Computed values

Calculations on CuLu2CsS4 in Cmcm, No. 63 with HSE06 yield a calculated energy band gap of 2.13 eV.
With r2SCAN+rVV10, we obtain for InLa3Se6 in Cmc21, No. 36 a calculated energy band gap of 2.09 eV.
With r2SCAN+U, we obtain for Mn2CrO6 in P-31m a calculated energy band gap of 0.00 eV.
With HSE06, we obtain for PtV in P4/mmm, No. 123 (+4.5% biaxial strain in the (100) plane, other dimensions held) a calculated energy band gap of 0.00 eV.
Calculations on Sr2SI2 in R-3m, No. 166 with HSE06+D3 yield a calculated energy band gap of 3.97 eV.
Calculations on the (001) Ag6YMg5 surface in P2/m, No. 10 (21.3 Å film) with HSE06 yield a calculated energy band gap of 0.00 eV.
Calculations on CaYBO6C in P2/c, No. 13 with HSE06 yield a calculated energy band gap of 6.49 eV.
In the lab, SiC (4H, P63mc) shows a band gap of 3.2 eV (scanning tunnelling spectroscopy). Calculations on 51R-carborundum with HSE06 yield a calculated energy band gap of 2.89 eV.